- In4Al2AsSb5 (P3m1), +2% biaxial strain in the (0001) plane: DFT (r2SCAN) (remark: without LO-TO splitting) highest Γ-point phonon frequency 313 cm-1
- AlLa₂O₆Sc (I4/m, No. 87): MACE-MPA-0+D3(BJ) (machine-learned potential) (remark: without LO-TO splitting) highest Γ-point phonon frequency 719 cm-1
- Ir₇Mn (Fm3̄m, No. 225): DFT (r2SCAN) (remark: not the ground state; without LO-TO splitting) highest Γ-point phonon frequency 221 cm-1
- CoSnO3 (R-3): r²SCAN+U (remark: without LO-TO splitting) highest Γ-point phonon frequency 631 cm-1
- Au₂Si₂Sr (I4/mmm, No. 139): DFT (r2SCAN) (remark: without LO-TO splitting) highest Γ-point phonon frequency 385 cm-1
- Br₄Rb₂S (I4/mmm, No. 139): DFT (PBEsol) (remark: without LO-TO splitting) highest Γ-point phonon frequency 237 cm-1
- thortveitite (Sc2Si2O7) (C2/m), -2.4% biaxial strain in the (001) plane: DFT (PBEsol) (remark: without LO-TO splitting) highest Γ-point phonon frequency 1160 cm-1
- Ba₃Cu₂O₅ (Immm, No. 71): DFT (PBEsol) (remark: without LO-TO splitting) highest Γ-point phonon frequency 481 cm-1
- Cd₂Mg₂STe₃ (Cm, No. 8), -2.4% biaxial strain in the (001) plane: DFT (r2SCAN) (remark: without LO-TO splitting) highest Γ-point phonon frequency 298 cm-1
- GaPt₂SrTi (I4̄m2, No. 119): DFT (PBEsol) (remark: without LO-TO splitting) highest Γ-point phonon frequency 249 cm-1
- BeCdSi2P4 (I-4): PET-OMAD-S (machine-learned potential) (remark: without LO-TO splitting) highest Γ-point phonon frequency 537 cm-1
- TiNbMoCo (Imm2): PET-OMat-S (machine-learned potential) (remark: without LO-TO splitting) highest Γ-point phonon frequency 267 cm-1
- Au₂Cu₃ (Immm, No. 71): MACE-MPA-0 (machine-learned potential) (remark: without LO-TO splitting) highest Γ-point phonon frequency 204 cm-1
- AgLiO₄Sr₂ (P4/mmm, No. 123): DFT (PBEsol) (remark: without LO-TO splitting) highest Γ-point phonon frequency 581 cm-1
- CuH10C10P2O2I (C2): r²SCAN+rVV10 (remark: without LO-TO splitting) highest Γ-point phonon frequency 3552 cm-1
- RbC₄O₂N₂H₃S (C2/m, No. 12): DFT (r2SCAN) (remark: without LO-TO splitting) highest Γ-point phonon frequency 3221 cm-1
- orthorhombic ErFeO₃: r²SCAN+U (remark: without LO-TO splitting) highest Γ-point phonon frequency 655 cm-1 [measured: highest zone-centre phonon 643 cm⁻¹ (single crystal, 295 K, Raman)]
- Fe2SiS4 (Pnma): DFT (r2SCAN) (remark: without LO-TO splitting) highest Γ-point phonon frequency 537 cm-1
- Ca2LaNbO6 (R3), +2% biaxial strain in the (0001) plane, other dimensions held: DFT (PBEsol) (remark: without LO-TO splitting) highest Γ-point phonon frequency 691 cm-1
- BeCdGe2P4 (I-4): PET-OMAD-S (machine-learned potential) (remark: without LO-TO splitting) highest Γ-point phonon frequency 540 cm-1
- CaGeHPt (P4/nmm, No. 129): MACE-MPA-0 (machine-learned potential) (remark: without LO-TO splitting) highest Γ-point phonon frequency 806 cm-1
- AlCo₅O₈ (R3̄m, No. 166): r²SCAN+U (remark: without LO-TO splitting) highest Γ-point phonon frequency 730 cm-1
- KAuH2 (Immm): DFT (r2SCAN) (remark: without LO-TO splitting) highest Γ-point phonon frequency 1289 cm-1
- Al3PAs2 (Imm2): PET-OMat-S (machine-learned potential) (remark: without LO-TO splitting) highest Γ-point phonon frequency 409 cm-1